Calculated properties

Task: estimate the DFT (r2SCAN) result for the nickel rhodium boride NiRhB (No. 12).
Answer: average Bader charge of Ni 0.10 e, average Bader charge of Rh -0.10 e and average Bader charge of B 0.01 e

Q: What does mBJ give for the bismuth gallium oxide BiGaO3 (No. 8)?
A: The effective mass of electrons is 0.46 m0.

Task: estimate the r2SCAN with HSE06 band edges result for F on Te's site in OsTe2 (Pnnm) (remark: further charges may be stable).
Answer: zero-phonon transition energy for hole capture by the q = -1 defect 0.57 eV, Franck-Condon shift dFC for capture of a hole by a center of charge -1 0.25 eV, average phonon energy for hole capture in charge state -1 19 meV, lower bound to the Huang-Rhys S factor for hole capture at a centre in charge state -1 13.1, classical NMP hole-capture barrier (initial charge state -1) 0.10 eV and vertical emission energy for radiative hole capture by the -1 state 0.32 eV

Task: estimate the hybrid DFT (HSE06) result for the barium calcium titanium oxide BaCaTi2O6 (No. 123).
Answer: magnetic moment per atom 0.00 μ_B/atom

Q: What does HSE06 with spin–orbit coupling give for the barium aluminum arsenide BaAl2As2 (No. 14)?
A: The undoped Seebeck coefficient at 900 K in the density-of-states scattering model is -339 uV/K.

Q: What does DFT (r2SCAN) give for the scandium zirconium nitride ScZrN2 (No. 166)?
A: The average Bader charge of Sc is 1.80 e, the average Bader charge of Zr is 2.08 e and the average Bader charge of N is -1.94 e.

Task: estimate the r2SCAN+rVV10 result for Fm-3m Au(111) on P63/mmc V2AlC(0001).
Answer: work of interfacial separation 4.44 J/m2, minimum distance across the interface d_min 2.75 Å and junction contact potential 0.386 eV

Task: estimate the DFT (r2SCAN) result for β-Er2Si2O7.
Answer: ratio of bulk modulus to shear modulus 2.34, vl 6.44 km s⁻¹, speed of sound (transverse waves) 3.36 km s⁻¹, vm 3.76 km s⁻¹, Debye temperature 480 K and minimum lattice thermal conductivity 1.3 W m-1 K-1

Q: What does BLYP give for the lithium oxide LiO (No. 136) (uniaxially strained by -0.8% along [100])?
A: The cell volume per atom is 10.2 Å³/atom.
As measured, unstrained LiO (P63/mmc) has a volume of 8.37 Å³/atom (diffraction).

Q: What does DFT (r2SCAN) give for the Mg-Pt-In compound Mg2Pt3In (No. 65)?
A: The cell volume per atom is 16.2 Å³/atom.

Q: What does DFT (r2SCAN) give for ErMnNi4 (F-43m)?
A: The bulk elastic modulus is 153 GPa.

Q: What does PET-OMat-S (machine-learned potential) give for the Fe-Cu-In compound FeCu2In4 (No. 139) (remark: not the ground state; without LO-TO splitting)?
A: The highest-frequency Γ mode without LO–TO splitting is 202 cm⁻¹.

Task: estimate the DFT (r2SCAN) result for the Pd-Cu-In compound Pd12CuIn3 (No. 123).
Answer: mean Pd Bader volume 16.1 Å3, mean Cu Bader volume 11.4 Å3 and mean In Bader volume 14.5 Å3

Q: What does DFT (r2SCAN) give for AgNiSbS3 (P212121)?
A: The stiffness matrix element C11 is 30.2 GPa, the stiffness matrix element C12 is 26.5 GPa, the stiffness matrix element C13 is 25.9 GPa, the stiffness matrix element C22 is 78.6 GPa, the stiffness matrix element C23 is 27.6 GPa and the stiffness matrix element C33 is 50.5 GPa.

Task: estimate the hybrid DFT (HSE06) result for Sn on Si's site in amorphous SiO2 (remark: this method missed its lab check; a learned potential made the glass; HSE06 spreads holes too much in silica).
Answer: site-to-site standard deviation of the vertical transition level (+1 → 0) relative to the valence band maximum 0.45 eV, site-to-site standard deviation of the vertical transition level (0 → -1) relative to the valence band maximum 0.11 eV, site-to-site standard deviation of the vertical transition level (-1 → 0) relative to the valence band maximum 0.22 eV and site-to-site standard deviation of the vertical transition level (-2 → -1) relative to the valence band maximum 0.39 eV

Task: estimate the DFT (r2SCAN) result for BaAl4O7 (Pnma).
Answer: highest linear electro-optical (Pockels) coefficient 0.00 pm/V, (n³r)_max 0.00 pm/V and maximum n³r/ε with ε along the applied field 0.00 pm/V

Task: estimate the DFT (r2SCAN) result for RbVO2(IO3)2 (No. 2) (temperature: 300 K).
Answer: median mean free path Λ of thermal energy carriers 5.9 nm, median speed of heat-carrying phonons 1.6 km s⁻¹ and median heat-carrier lifetime 4.0 ps

Task: estimate the DFT (r2SCAN) result for Zr3Al5 (Cmcm).
Answer: L* value 75, a* coordinate in CIELAB color space 0.00, b* -1 and C* 1

Q: What does DFT (r2SCAN) give for amorphous Si55Al28Y17 oxide (remark: a learned potential made the glass)?
A: The low-frequency dielectric constant is 7.12.

Q: What does DFT (r2SCAN) give for the Ca-Pt-Au-Ga compound CaPtAu2Ga4 (No. 166)?
A: The EFG tensor eigenvalue Vzz for Ca is -0.90 ×10²¹ V/m², the asymmetry parameter η of the Ca EFG tensor is 0.00, the magnitude of e²qQ/h at the Ca site is 0.890 MHz and the highest zero-field quadrupole resonance frequency of the Ca nuclei is 0.191 MHz.

Task: estimate the r2SCAN+U+rVV10 result for Cs2VI2Cl4 (No. 71).
Answer: Cs 5p PDOS per atom integrated over occupied states 6.0, normalized first moment of the occupied Cs 5p projected density of states about the VBM -7.04 eV, V 3d PDOS per atom integrated over occupied states 3.4, normalized first moment of the occupied V 3d projected density of states about the VBM -2.81 eV, I 5p PDOS per atom integrated over occupied states 5.4 and normalized first moment of the occupied I 5p projected density of states about the VBM -0.95 eV

Q: What does DFT (r2SCAN) give for ZrTa3C3Si (No. 160)?
A: The lattice parameter along the a axis is 3.174 Å, the c is 35.85 Å, the density is 11.12 g/cm3 and the nearest-neighbor distance averaged over all atoms is 2.275 Å.

Task: estimate the DFT (r2SCAN) result for Sc4Pd3Ga (R-3m) (remark: metallic, and in good metals electrons carry most of the heat).
Answer: ratio of bulk modulus to shear modulus 2.59, vl 5.10 km s⁻¹, speed of sound (transverse waves) 2.58 km s⁻¹, vm 2.89 km s⁻¹, Debye temperature 327 K and minimum lattice thermal conductivity 0.83 W m-1 K-1

Task: estimate the DFT (r2SCAN) result for La3CS2 (No. 15).
Answer: density of states at the Fermi level 0.32 per eV per atom

Task: estimate the hybrid DFT (HSE06) result for Pb substituting for Sn (site 1 of 3) in Ba-Ir-Ag-Sn compound Ba2Ir3AgSn4 (No. 21) (substituted fraction x = 1/12).
Answer: mean density of states in a window of roughly ±0.4 eV centred on EF 0.559 states/eV per atom

Task: estimate the DFT (r2SCAN) result for the lanthanum cobalt iridium phosphide La2CoIr3P4 (No. 115).
Answer: maximum integrated spin magnetization within an atomic sphere 1.36 μ_B

Task: estimate the DFT (r2SCAN) result for LaZn2Si2 (I4/mmm).
Answer: free-carrier plasma frequency 5.30 eV, r.m.s. Fermi speed 7.70 ×10⁵ m/s, interconnect figure of merit ρλ 14.1 ×10⁻¹⁶ Ω m², smallest principal plasma frequency 4.07 eV, maximum plasma frequency 7.14 eV and product of resistivity and electron mean free path along the most favourable axis 7.59 ×10⁻¹⁶ Ω m²

Task: estimate the DFT (r2SCAN) result for Pd2CuGa8 (C2/m).
Answer: magnitude of e²qQ/h at the Cu site 19.9 MHz and highest zero-field quadrupole resonance frequency of the Cu nuclei 9.96 MHz

Q: What does LAK give for Sn2Ta2O7 (Fd-3m)?
A: The calculated smallest direct gap is 1.98 eV.

Task: estimate the DFT (r2SCAN) result for the Rh-Cu-Al compound Rh5CuAl4 (No. 123).
Answer: shear modulus G 111 GPa, modulus of elasticity 283 GPa, Poisson's ratio ν 0.28, density 8.70 g/cm3, B 213 GPa and universal anisotropy 0.07

Q: What does DFT (r2SCAN) give for the Fe-Ni-Pt compound FeNi2Pt (No. 123)?
A: The shear modulus G is 107 GPa, the modulus of elasticity is 276 GPa, the Poisson's ratio ν is 0.29, the density is 12.5 g/cm3, the B is 220 GPa and the universal anisotropy is 0.54.

Q: What does DFT (r2SCAN) give for the titanium oxide Ti3O2 (No. 167)?
A: The formation energy per atom is -2.26 eV/atom.